Simulation summary

r2SCAN gives La2MoO6 (#147) a volume of 12.6 Å³ per atom. Experiment gives La2MoO6 (I-42m) a volume of 14.85 Å³/atom (diffraction).

r²SCAN+rVV10 predicts that KNiBr3 (#62) has a density of 4.36 g/cm³, an energy above competing phases of 9 meV/atom and a cohesive energy of 3.26 eV/atom.

r2SCAN gives Tl4Mn3Cl12 (#139) a volume of 25.7 Å³ per atom.

r²SCAN+rVV10 gives BiIr2SbS2 (#4) a density of 11.35 g/cm³, an energy above competing phases of 5 meV/atom and a cohesive energy of 4.92 eV/atom.

r²SCAN+rVV10, for the best-conducting or the mean polarisation gives Li2Mg4Hf9N14 (#12) (remark: above a zero of ε1 at 1.32 eV that is too damped to count) an energy of the lowest plasmon for the best-conducting or the mean polarisation of 21.37 eV.

r²SCAN+U predicts that MnNpF6 (#148) has a net moment of 1.00 μB per atom.

r²SCAN with spin-orbit coupling predicts that Na2Pb2O3 (#199) has a Rashba coefficient of the conduction edge in r2SCAN of 1.53 eV Å, a share of the conduction edge's spins on one axis in r2SCAN of 33 %, an overall share of the conduction edge's spins on one axis in r2SCAN of 33 % and a valley splitting of the valence edge in r2SCAN of 0.000 meV.

HSE06 predicts that BaSi2As2Te2 (#66) has a calculated band gap of 0.97 eV.